Computed values

When magnesium zirconium trioxide (MgZrO$_3$) in R$\bar{3}$ (temperature: 300) is calculated with Boltzmann equation in r²SCAN, the mean lattice thermal conductivity at 300 K by the Boltzmann equation in r2SCAN is 8.96 W/(m K), the lattice thermal conductivity in r2SCAN at 300 K in the worst direction is 8.79 W/(m K), the ratio of the lattice thermal conductivity in r2SCAN at 300 K in the best direction to that in the worst is 1.06, the mean width of the phonons, as a share of their frequency, in r2SCAN at 300 K is 1.9 % and the share of the lattice thermal conductivity that is tunnelling between modes at 300 K by the Boltzmann equation in r2SCAN is 4.52 %. We ran Boltzmann equation in r²SCAN+rVV10 on SnSb$_2$Te$_4$ in P6$_3$mc (temperature: 300) and found that its mean lattice thermal conductivity at 300 K by the Boltzmann equation in r2SCAN is 1.07 W/(m K), its mean width of the phonons, as a share of their frequency, at 300 K by the Boltzmann equation in r2SCAN is 3.66 % and its share of the lattice thermal conductivity that is tunnelling between modes at 300 K by the Boltzmann equation in r2SCAN is 19.63 %. In experiments on SnSb2Te4 (R-3m), the thermal conductivity is 0.56 W/(m K) (320 K, less the electrons' part). We ran Boltzmann equation in r²SCAN+rVV10 on ScSiTe$_3$ in R$\bar{3}$ (temperature: 300) and found that its mean lattice thermal conductivity at 300 K by the Boltzmann equation in r2SCAN is 4.71 W/(m K), its lattice thermal conductivity in its worst direction at 300 K by the Boltzmann equation in r2SCAN is 1.13 W/(m K), its ratio of the best direction's lattice thermal conductivity to the worst's at 300 K by the Boltzmann equation in r2SCAN is 5.77, its mean width of the phonons, as a share of their frequency, at 300 K by the Boltzmann equation in r2SCAN is 1.00 % and its share of the lattice thermal conductivity that is tunnelling between modes at 300 K by the Boltzmann equation in r2SCAN is 1.67 %. We ran Boltzmann equation in r²SCAN on BaSr$_2$Nb$_4$O$_8$Te in P2$_1$/m (temperature: 300) and found that its mean lattice thermal conductivity at 300 K by the Boltzmann equation in r2SCAN is 8.57 W/(m K), its lattice thermal conductivity in r2SCAN at 300 K in the worst direction is 1.55 W/(m K), its ratio of the lattice thermal conductivity in r2SCAN at 300 K in the best direction to that in the worst is 7.9, its mean width of the phonons, as a share of their frequency, in r2SCAN at 300 K is 0.9 % and its share of the lattice thermal conductivity that is tunnelling between modes at 300 K by the Boltzmann equation in r2SCAN is 3.14 %. When Mg3CdS4 in Pmn21 (temperature: 300) is calculated with Boltzmann equation in r²SCAN, the mean lattice thermal conductivity at 300 K by the Boltzmann equation in r2SCAN is 8.98 W/(m K), the lattice thermal conductivity in r2SCAN at 300 K in the worst direction is 7.90 W/(m K), the ratio of the best direction's lattice thermal conductivity to the worst's at 300 K by the Boltzmann equation in r2SCAN is 1.23, the mean width of the phonons, as a share of their frequency, at 300 K by the Boltzmann equation in r2SCAN is 1.02 % and the share of the lattice thermal conductivity that is tunnelling between modes at 300 K by the Boltzmann equation in r2SCAN is 2.16 %. We ran Boltzmann equation in r²SCAN on CaRh$_2$O$_4$ in Pnma (temperature: 300) and found that its mean lattice thermal conductivity at 300 K by the Boltzmann equation in r2SCAN is 14.52 W/(m K), its lattice thermal conductivity in its worst direction at 300 K by the Boltzmann equation in r2SCAN is 7.46 W/(m K), its ratio of the best direction's lattice thermal conductivity to the worst's at 300 K by the Boltzmann equation in r2SCAN is 3.35, its mean width of the phonons, as a share of their frequency, at 300 K by the Boltzmann equation in r2SCAN is 1.42 % and its share of the lattice thermal conductivity that is tunnelling between modes at 300 K by the Boltzmann equation in r2SCAN is 3.57 %. When NaBe$_4$P$_3$ in R$\bar{3}$m (temperature: 300) is calculated with Boltzmann equation in r²SCAN, the mean lattice thermal conductivity at 300 K by the Boltzmann equation in r2SCAN is 6.74 W/(m K), the lattice thermal conductivity in r2SCAN at 300 K in the worst direction is 3.00 W/(m K), the ratio of the lattice thermal conductivity in r2SCAN at 300 K in the best direction to that in the worst is 2.87, the mean width of the phonons, as a share of their frequency, in r2SCAN at 300 K is 3.8 % and the share of the lattice thermal conductivity that is tunnelling between modes at 300 K by the Boltzmann equation in r2SCAN is 5.81 %. We ran Boltzmann equation in r²SCAN+rVV10 on TaOBr$_2$ in Pmmn (temperature: 300) and found that its mean lattice thermal conductivity at 300 K by the Boltzmann equation in r2SCAN is 8.20 W/(m K), its lattice thermal conductivity in its worst direction at 300 K by the Boltzmann equation in r2SCAN is 0.63 W/(m K), its mean width of the phonons, as a share of their frequency, in r2SCAN with dispersion forces at 300 K is 1.7 % and its share of the lattice thermal conductivity that is tunnelling between modes at 300 K by the Boltzmann equation in r2SCAN is 3.00 %. When the barium lanthanum indium phosphide Ba3LaInP4 in P-43n (temperature: 300) is calculated with Boltzmann equation in r²SCAN, the mean lattice thermal conductivity at 300 K by the Boltzmann equation in r2SCAN is 0.59 W/(m K), the lattice thermal conductivity in its worst direction at 300 K by the Boltzmann equation in r2SCAN is 0.59 W/(m K), the ratio of the best direction's lattice thermal conductivity to the worst's at 300 K by the Boltzmann equation in r2SCAN is 1.00, the mean width of the phonons, as a share of their frequency, in r2SCAN at 300 K is 4.2 % and the share of the lattice thermal conductivity that is tunnelling between modes in r2SCAN at 300 K is 47 %. When Pd6B in C2/c (temperature: 300) is calculated with Boltzmann equation in r²SCAN (remark: without scattering by electrons; metallic, and in good metals electrons carry most of the heat; the lattice part leaves out scattering by electrons, so may be too high), the mean lattice thermal conductivity at 300 K by the Boltzmann equation in r2SCAN is 3.55 W/(m K), the lattice thermal conductivity in its worst direction at 300 K by the Boltzmann equation in r2SCAN is 3.46 W/(m K) and the ratio of the best direction's lattice thermal conductivity to the worst's at 300 K by the Boltzmann equation in r2SCAN is 1.07. We ran Boltzmann equation in r²SCAN on AgGaAl$_4$S$_8$ in F$\bar{4}$3m (temperature: 300) and found that its mean lattice thermal conductivity at 300 K by the Boltzmann equation in r2SCAN is 3.04 W/(m K), its lattice thermal conductivity in r2SCAN at 300 K in the worst direction is 3.04 W/(m K), its ratio of the lattice thermal conductivity in r2SCAN at 300 K in the best direction to that in the worst is 1, its mean width of the phonons, as a share of their frequency, in r2SCAN at 300 K is 2.2 % and its share of the lattice thermal conductivity that is tunnelling between modes at 300 K by the Boltzmann equation in r2SCAN is 11.57 %.